Simulation summary

Crystal & Space group & Case & Method & Remark & Result & experiment \\
\hline
Ga2SbP & P-4m2 & - & PET-OMAD-S (machine-learned potential) & - & volume 24.0 Å3/atom & - \\
ordered Hf0.5Zr0.5Se1.5Te0.5 & #6 & zirconium-site niobium, 1 of 4 replaced & PBE+D3(BJ) & doubtful & density of electronic states g(E) within roughly 0.4 eV on either side of the Fermi level 0.309 states/eV per atom & - \\
Pd2AuInSn & #156 & - & PET-MAD-S 1.6 (machine-learned potential) & - & Hill-averaged shear modulus G_H 28.73 GPa; Young's modulus (Voigt–Reuss–Hill average) 79.12 GPa; C11 147.4 GPa; C12 98.62 GPa; C13 69.86 GPa; C33 193.4 GPa & - \\
CsCl-type TiRu & - & - & PBEsol & - & volume 14.1 Å3/atom & volume 14.47 Å³/atom (diffraction) \\
rhombohedral indium oxide & - & +2% (0001) biaxial strain & PBE & doubtful & static ε_r 15.1 & - \\
CaO (calcium oxide) & - & +1.6% axial strain along [111] at fixed cross-section & rev-vdW-DF2 & - & electron effective mass 0.56 m0 & unstrained CaO (phase not stated): electron mass 0.68 m_e (700 to 800 K, polaron, Hall mobility) \\
ZnWO4 (zinc tungstate) & - & atomically thin sheet, biaxial strain ε_∥ = +1% & HSE06 & - & calculated minimum direct band gap 5.170 eV & - \\
RbN4Br & #123 & - & r2SCAN+rVV10 & - & net magnetic moment μ 0.00 Bohr magnetons per atom & - \\